Calculated properties

- NaAgCl2 (P4/mmm): GGA-PBEsol transverse elastic wave velocity in the polycrystal 1.810 km s⁻¹, Debye temperature from elastic wave velocities 220.5 K
- CdTe4Zn3 (P-43m): GGA-PBEsol transverse elastic wave velocity in the polycrystal 1.893 km s⁻¹, Debye temperature from elastic wave velocities 204.1 K
- BaSn (Cmcm): GGA-PBEsol transverse elastic wave velocity in the polycrystal 1.714 km s⁻¹, Debye temperature from elastic wave velocities 169.0 K
- BaSr3S4 (Pm-3m): PET-OMAD-S (machine-learned potential) transverse elastic wave velocity in the polycrystal 2.756 km s⁻¹, Debye temperature from elastic wave velocities 299.6 K
- GeSi3 (P-4m2), biaxially strained by +3.6% in the (110) plane: GGA-PBEsol transverse elastic wave velocity in the polycrystal 4.250 km s⁻¹, Debye temperature from elastic wave velocities 502.4 K
- Cd2O6SnTi (R3): PET-OMAD-S (machine-learned potential) transverse elastic wave velocity in the polycrystal 2.568 km s⁻¹, Debye temperature from elastic wave velocities 372.3 K
- BAl2P2As (I-4m2): LDA transverse elastic wave velocity in the polycrystal 4.201 km s⁻¹, Debye temperature from elastic wave velocities 535.7 K
- cubic dimagnesium silicide, under uniaxial strain of -1.5% in the [001] direction: GGA-PBEsol transverse elastic wave velocity in the polycrystal 4.714 km s⁻¹, Debye temperature from elastic wave velocities 562.2 K [experiment: unstrained Mg2Si (Fm-3m): Debye temperature = 570 K (from elastic constants, resonant ultrasound)]
- AsP3Ta4 (C2): GGA-PBEsol transverse elastic wave velocity in the polycrystal 3.248 km s⁻¹, Debye temperature from elastic wave velocities 427.6 K
- InAl2P2As (I-4m2): GGA-PBEsol transverse elastic wave velocity in the polycrystal 3.233 km s⁻¹, Debye temperature from elastic wave velocities 378.1 K
- STeZn2 (P3m1), biaxially strained by +2% in the (0001) plane: GGA-PBEsol transverse elastic wave velocity in the polycrystal 2.266 km s⁻¹, Debye temperature from elastic wave velocities 260.6 K
- AsLa2P (P4/mmm): PET-OMAD-S (machine-learned potential) transverse elastic wave velocity in the polycrystal 1.687 km s⁻¹, Debye temperature from elastic wave velocities 187.2 K
- RbYS2 (R-3m), -2% biaxial strain in the (0001) plane: GGA-PBEsol transverse elastic wave velocity in the polycrystal 2.798 km s⁻¹, Debye temperature from elastic wave velocities 313.7 K
- InGaAlN3 (P3m1), -1.6% biaxial strain in the (0001) plane: GGA-PBEsol transverse elastic wave velocity in the polycrystal 3.757 km s⁻¹, Debye temperature from elastic wave velocities 545.3 K
- minrecordite C2CaO6Zn: PET-OMAD-S (machine-learned potential) transverse elastic wave velocity in the polycrystal 3.288 km s⁻¹, Debye temperature from elastic wave velocities 498.7 K
- Al4AsP3 (R3m): LDA transverse elastic wave velocity in the polycrystal 4.062 km s⁻¹, Debye temperature from elastic wave velocities 491.2 K
- zinc-blende SiSn: GGA-PBEsol transverse elastic wave velocity in the polycrystal 2.910 km s⁻¹, Debye temperature from elastic wave velocities 320.4 K
- Cd2SeTe (P-4m2): PET-OMAD-S (machine-learned potential) transverse elastic wave velocity in the polycrystal 1.540 km s⁻¹, Debye temperature from elastic wave velocities 164.2 K
- rhombohedral germanium(II) telluride, biaxially strained by +1.2% in the (0001) plane: GGA-PBEsol transverse elastic wave velocity in the polycrystal 2.145 km s⁻¹, Debye temperature from elastic wave velocities 236.9 K [experiment: unstrained GeTe (R3m): transverse speed of sound = 1.8 km/s (polycrystal, resonant ultrasound spectroscopy); unstrained GeTe (trigonal, distorted NaCl, R3m): Debye temperature = 205 K (calorimetric, 3-D Debye fit to heat capacity, 50 K to room temperature)]
- AlGa2N3 (P3m1): GGA-PBEsol transverse elastic wave velocity in the polycrystal 4.583 km s⁻¹, Debye temperature from elastic wave velocities 680.1 K
- Nb3P4Ta (C2): GGA-PBE transverse elastic wave velocity in the polycrystal 3.882 km s⁻¹, Debye temperature from elastic wave velocities 509.9 K
- AsB4PSb2 (I-42m): GGA-PBEsol transverse elastic wave velocity in the polycrystal 4.443 km s⁻¹, Debye temperature from elastic wave velocities 589.1 K
- hexagonal zinc monosulfide, under uniaxial strain of +1.6% in the [0001] direction: GGA-PBEsol transverse elastic wave velocity in the polycrystal 2.858 km s⁻¹, Debye temperature from elastic wave velocities 354.4 K [experiment: unstrained ZnS (phase not stated): Debye temperature = 315 K; unstrained ZnS (sphalerite, F-43m): transverse speed of sound = 2.56 km/s (mean value for mineral)]
- MgSSeZn (P3m1), biaxially strained by -1.5% in the (0001) plane: GGA-PBEsol transverse elastic wave velocity in the polycrystal 2.358 km s⁻¹, Debye temperature from elastic wave velocities 281.9 K